Simulation summary

[PBE] In2AlN3 [R3] (remark: doubtful): εs = 13
[PBE] hexagonal TaSe2 [P6_3/mmc]: mass per unit volume = 7.53 g/cm^3, E_coh = 5.28 eV/atom, electronic density of states at the Fermi level N(EF) = 0.90 per eV per atom; vs experimental value: density 8.66 g/cm³ (2H)
[HSE06] RaBaZnN2 [P4/mmm], carriers: both: minimum eigenvalue of the electron effective mass tensor at the HSE06 level = 0.38 mₑ, HSE06 electron effective mass along the heaviest direction = 1.09 mₑ, m*_DOS,e (HSE06) = 0.80 mₑ, assured m*_DOS,e (HSE06) = 0.80 mₑ, HSE06 conduction-band complexity factor = 1.3, assured n-type complexity factor calculated with the HSE06 hybrid functional = 1.3
[r2SCAN] orthorhombic Tc2BH [Cmcm]: magnetic moment per atom = 0.0 Bohr magnetons per atom
[PBEsol+DMFT at 600 K] orthorhombic Mn2GeO4 [Pbam]: minimum of the magnetic-ion character at the VBM and at the CBM (DMFT, 0 if gapless or if the gap is set by a wide band) = 0.0 %, average long-lived magnetic moment of the Mn atoms from DMFT = 4.8 μB
[r2SCAN] rhombohedral NaLaSe2 [R-3m]: E_form = -2.0 eV/atom
[revTPSS] tetragonal TaNi3: electronic density of states near the Fermi level (within about 0.2 eV) = 0.374 states/eV per atom, average Fermi velocity = 4.397 10⁵ m/s
[HSE06] RbTlSb2Te4 [R-3m]: E_form = -0.4 eV/atom
[PET-OMAD-S (machine-learned potential)] trigonal Ga2AlAs3 [P3m1]: ΘD (elastic) = 325.6 K
[r2SCAN] tetragonal LuSeF [P4/nmm]: magnetic moment per atom = 0.0 Bohr magnetons per atom
[PBE] cubic Cs2TlFeF6 [Fm-3m], under +3.38% shear between [110] and [001]: highest spin moment of any atom = 4.297 μB
[PBEsol] half-Heusler TiNiSi, ε_[001] = +2.4%, uniaxial: lowest zone-center optical phonon frequency (negative if imaginary) = 295.3 cm-1, orientation-averaged phonon thermal conductivity at room temperature = 33.87 W/mK, in-plane (⊥ c) lattice thermal conductivity at room temperature = 34.70 W/mK, c-axis component of the lattice thermal conductivity tensor at room temperature = 32.21 W/mK, isotopically pure lattice thermal conductivity κ_pure at room temperature, averaged over x, y and z = 38.60 W/mK
[HSE06@PBE] hexagonal InTe [P-6m2]: computed band gap Eg = 0.7 eV; vs experimental value: InTe (I4/mcm): band gap 0.22 eV (polycrystal, optical absorption)
[an optimally tuned hybrid (PBE-based)] cubic Hg3C2H2 [I2_13]: tuned amount of Fock exchange in the short range = 29.9 %, spread Ω of the Wannier function used in the optimal tuning = 3.71 Å²
[PBEsol with the coupling to phonons] Zr2Rh [I4/mcm]: Sommerfeld constant γ = 28.83 mJ/(mol K²)
[r2SCAN+rVV10] BaPd3SnP2 [R-3m], no spin: mass per unit volume = 6.54 g/cm^3, E_coh = 4.31 eV/atom, electronic density of states at the Fermi level N(EF) = 0.244 per eV per atom
[r2SCAN] TiNbC2 [P-3m1] (remark: without LO-TO splitting): maximum zone-center phonon frequency (no LO-TO splitting) = 662 cm-1
[r2SCAN] rhombohedral Ba3GaSnH5 [R3m], gap: HSE06, wavelength: 589, thickness: 500: computed Kane energy EP of the lowest direct interband transition = 11.05 eV
[EAM (force field)] tetragonal CuWAl6 [P4/mmm]: lowest zone-center optical phonon frequency (negative if imaginary) = 87.00 cm-1
[r2SCAN+U] monoclinic NaLa4NiO8 [C2/m]: E_form = -3.1 eV/atom
[r2SCAN+rVV10] rhombohedral GeAs2Te [R3m]: magnetic moment per atom = 0.0 Bohr magnetons per atom
[PBEsol] orthorhombic Fe5Co [Cmmm]: magnetic moment per atom = 2.2 Bohr magnetons per atom
[r2SCAN] tetragonal Sm2ScV3O12 [I4_1/amd]: mass per unit volume = 4.77 g/cm^3, decomposition energy (negative if stable) = 26 meV/atom
[r2SCAN+rVV10] YCu2Si2 [I4/mmm]: magnetic moment per atom = 0.0 Bohr magnetons per atom
[PET-OMAD-S (machine-learned potential)] tetragonal ordered Hf0.5Zr0.5C [I4_1/amd]: E_form = -1.0 eV/atom
[HSE06] tetragonal TlBaSe2 [I-42m]: computed direct band gap = 2.20 eV
[r2SCAN+U] Li3MnO3F [Pmmm]: mass per unit volume = 3.73 g/cm^3
[r2SCAN+rVV10] monoclinic K2OsBr6 [P2_1/c]: computed direct band gap = 0.41 eV
[PBE] tetragonal TiSiC2 [P-4m2], under biaxial strain of +2% in the (110) plane (remark: doubtful: the gap is so narrow that the bands may be inverted): hole effective mass mh* harmonically averaged over directions = 1.087 mₑ
[HSE06] hexagonal Li3As [P6_3/mmc]: computed band gap Eg = 1.2 eV
[HSE06@PBE] rhombohedral InGa5N6 [R3], under biaxial strain of -0.8% in the (11-20) plane: computed Eg^dir = 2.393 eV
[r2SCAN+rVV10] tetragonal BaCuTe2 [P4/nmm]: volume per atom = 30 Å³ per atom